## CoSb2O3Br2 (P-1)
r2SCAN+U+rVV10 results
antiferromagnetic ordering temperature: 5.6 K
T_MFA: 17 K
paramagnetic Curie–Weiss temperature: -17 K
spin-wave bandwidth: 2.9 meV
max. magnon speed: 2.1 km s⁻¹
experiment: Néel temperature = 9 K (roughly)

## HfCo2Ir (P4/mmm)
DFT (r2SCAN) results
remark: With all its spins parallel, the crystal lies 12 meV per spin above this order in r2SCAN, which is far less than in the model. So its spins don't follow the model, and none of these values can be relied on
antiferromagnetic ordering temperature: 757 K
T_MFA: 983 K
paramagnetic Curie–Weiss temperature: 721 K
spin-wave bandwidth: 557 meV
max. magnon speed: 54 km s⁻¹

## MgMoF₆ (magnesium molybdenum fluoride) (C2/m)
r2SCAN+U+rVV10 results
antiferromagnetic ordering temperature: 2.3 K
T_MFA: 3.3 K
paramagnetic Curie–Weiss temperature: -4.2 K
spin-wave bandwidth: 1.0 meV
max. magnon speed: 0.54 km s⁻¹
min. magnon speed: 0.24 km s⁻¹

## quadruple perovskite GdCu₃Fe₄O₁₂
DFT (r2SCAN) results
antiferromagnetic ordering temperature: 591 K
T_MFA: 826 K
paramagnetic Curie–Weiss temperature: -588 K
spin-wave bandwidth: 98 meV
experiment: Néel temperature = 240 K (perovskite, approximate)

## CdI2-type TiCl₂
r2SCAN+U+rVV10 results
antiferromagnetic ordering temperature: 19 K
T_MFA: 70 K
paramagnetic Curie–Weiss temperature: -178 K
experiment: Néel temperature = 85 K (CdI2 type, suggested by susceptibility)

## LaTiO₃ (lanthanum titanium oxide) (R3̄c)
r2SCAN+U results
antiferromagnetic ordering temperature: 61 K
T_MFA: 82 K
paramagnetic Curie–Weiss temperature: -85 K
spin-wave bandwidth: 47 meV
max. magnon speed: 17 km s⁻¹
experiment: LaTiO3 (orthorhombic distorted perovskite, Pnma): Néel temperature = 146 K (neutron and x-ray diffraction)

## V-Ni-Ga compound V₂NiGa (Immm)
DFT (r2SCAN) results
remark: The state that began with all its spins parallel has lost its moments, and lies 40 meV per spin above this order in r2SCAN, which is far less than parallel spins do in the model. So its spins don't follow the model, and none of these values can be relied on
antiferromagnetic ordering temperature: 533 K
T_MFA: 827 K
paramagnetic Curie–Weiss temperature: -845 K
spin-wave bandwidth: 401 meV
max. magnon speed: 100 km s⁻¹

## CaAcCr₂O₈ (calcium actinium chromium oxide) (I4̄m2)
r2SCAN+U results
antiferromagnetic ordering temperature: 18 K
T_MFA: 24 K
paramagnetic Curie–Weiss temperature: -6.1 K
spin-wave bandwidth: 19 meV
max. magnon speed: 6.9 km s⁻¹
min. magnon speed: 2.3 km s⁻¹

## LiPdGaF₆ (lithium palladium gallium fluoride) (P3̄1c)
DFT (r2SCAN) results
antiferromagnetic ordering temperature: 25 K
T_MFA: 33 K
paramagnetic Curie–Weiss temperature: -33 K
spin-wave bandwidth: 8.5 meV
max. magnon speed: 5.9 km s⁻¹
min. magnon speed: 4.6 km s⁻¹

## Mn₂AsPO₇ (Cm)
r2SCAN+U results
antiferromagnetic ordering temperature: 13 K
T_MFA: 17 K
paramagnetic Curie–Weiss temperature: -13 K
spin-wave bandwidth: 2.1 meV
max. magnon speed: 1.0 km s⁻¹
min. magnon speed: 0.35 km s⁻¹

## NiGaO₃ (nickel gallium oxide) (P1̄)
r2SCAN+U results
remark: Some of its fitted couplings may be false, so none of these values can be relied on
antiferromagnetic ordering temperature: 27 K
T_MFA: 37 K
paramagnetic Curie–Weiss temperature: 15 K
spin-wave bandwidth: 27 meV
max. magnon speed: 4.7 km s⁻¹
min. magnon speed: 2.3 km s⁻¹

## CsIrF₆ (cesium iridium fluoride) (R3̄)
DFT (r2SCAN) results
antiferromagnetic ordering temperature: 3.2 K
T_MFA: 4.4 K
paramagnetic Curie–Weiss temperature: -4.4 K
spin-wave bandwidth: 1.2 meV
max. magnon speed: 0.54 km s⁻¹